formula, symmetry, case, theory, remark, result, measured
Sr3Sn2As4, P2_1/c, -, r2SCAN+rVV10, -, ratio of bulk to shear moduli (K/G) 1.55; vl 4.06 km/s; transverse elastic wave velocity vt 2.39 km/s; mean sound speed 2.65 km/s; Debye temperature 256 K; minimum lattice thermal conductivity κ_min 0.52 W/mK, -
Cs2TaW3O12, C2, -, r2SCAN+U shifted to the HSE06 gap, -, calculated absorption onset energy minus bandgap 0.15 eV; direct optical absorption onset E_onset at 10 μm⁻¹ 4.08 eV; direct contribution to the absorption coefficient at 589 nm 2.9 per μm; photovoltaic efficiency limit of a 0.5 μm film from direct optical transitions 26.5 %, -
WRh2Zn, P4/mmm, -, r2SCAN, -, modulus of rigidity 120 GPa; E-modulus 309 GPa; Poisson coefficient 0.29; density ρ 13.5 g/cm^3; inverse volume compressibility 239 GPa; elastic anisotropy index Aᵁ 0.51, -
Fe2ScSnO6, P1, -, r2SCAN+U, -, E above hull 30 meV/atom; density ρ 5.47 g/cm^3; DFT+SOC formation energy -2.266 eV per atom, -
RuO2, P42/mnm, -, optB88-vdW, -, density of states within about 0.2 eV of the Fermi energy 0.574 states/eV per atom, -
Au3InTiTe4, P-43m, -, r2SCAN+rVV10, -, average electron effective mass 1.70 mₑ, -
Ba8Sb5S, I-4, -, r2SCAN+rVV10, -, modulus of rigidity 15.8 GPa; E-modulus 40.2 GPa; Poisson coefficient 0.28; density ρ 5.25 g/cm^3; inverse volume compressibility 29.9 GPa; elastic anisotropy index Aᵁ 0.65, -
Cu2TiSe3, C2/m, -, r2SCAN, -, "lowest zone-center optical phonon frequency (negative if imaginary) 48.70 cm⁻¹; directionally averaged lattice thermal conductivity κL at 300 K 2.322 W/mK; κl,avg (300 K, no isotope scattering) 2.332 W/mK", -
Cs2CrS3, Cmce, -, r2SCAN+rVV10, -, E above hull 61 meV/atom; cohesive energy Ec 3.59 eV per atom; density ρ 3.52 g/cm^3, -
La6Ge3I5, P-1, "neutral I vacancy (site 1 of 3), 28-atom cell, from the pure elements", PBEsol, -, ΔEf 3.57 eV, -
Ti3TaAl2N2, P-3m1, uniaxial [11-20] strain of -0.5%, r2SCAN, -, strain averaged over the two transverse directions 0.116 %, -
Zr2CoRu, P4/mmm, -, r2SCAN, -, magnetic moment per atom 0.28 μB per atom, -
"PbSn0.75Hf0.25O3/SrHfO3 interface, coherently strained to (001)-oriented PbSn0.75Hf0.25O3", -, -, a dielectric-dependent hybrid + spin-orbit coupling, this method failed a lab check: barrier for electrons, band offset CBM(SrHfO3) − CBM(PbHf0.25Sn0.75O3) 1.63 eV, -
beta-MgMoO4, C2/m, "interstitial Mo, in the growth that favours it most", r2SCAN with HSE06 band edges, -, formation energy (EF = Eg/2) 3.11 eV, -
2H-aluminum nitride, -, -, vdW-DF2, -, volume 10.9 Å³/atom, volume = 10.43 Å³/atom (diffraction)
Pb3VCl8, C222, -, r2SCAN+U+rVV10, -, volume 31.4 Å³/atom, -
Cs5AuPoO2, P4/mmm, -, HSE06, -, calculated VBM–CBM gap 2.12 eV, -
Li2CrO4, R-3, holes, r2SCAN + spin-orbit coupling, "The holes are so heavy that they may hop rather than move in bands, which the calculation assumes", Seebeck coefficient α for a doping density of 1e+18/cm³ at 600 K 828 μV/K; Seebeck coefficient α for a doping density of 1e+19/cm³ at 600 K 629 μV/K; Seebeck coefficient α for a doping density of 1e+20/cm³ at 600 K 431 μV/K; Seebeck coefficient α for a doping density of 1e+21/cm³ at 600 K 232 μV/K, -
Ba3Sc2O5Se, P4/mmm, at 300 K, r2SCAN, -, median mean free path (MFP) of heat-conducting phonons 8.6 nm; median velocity of the phonons responsible for heat conduction 2.5 km/s; κ-weighted median phonon relaxation time 5.7 ps, -
C8H14O5, P2_1, -, r2SCAN+rVV10 shifted to the HSE06 gap, -, static refractive index n(0) 1.58; optical permittivity ε_opt 2.50; index of refraction n for 589 nm light 1.59; static electronic birefringence 0.010; Δn at 589 nm 0.011; Vd 78, -
cubic NaBr(100) on an antifluorite K2Te(111) substrate, -, -, r2SCAN+rVV10, -, ideal work of separation (W_sep) 0.179 J/m²; shortest film–substrate distance 3.25 Å; interfacial dipole shift 0.508 eV, -
Y5GeSe4, Immm, -, r2SCAN, -, DOS(EF) 0.38 per eV per atom, -
BeAl2Te4, I-4, (101) surface, r2SCAN, may be polar, surface energy per unit area 0.41 J/m², -
AgCuGa2O4, P-6m2, -, r2SCAN, -, magnetic moment per atom 0.00 μB per atom, -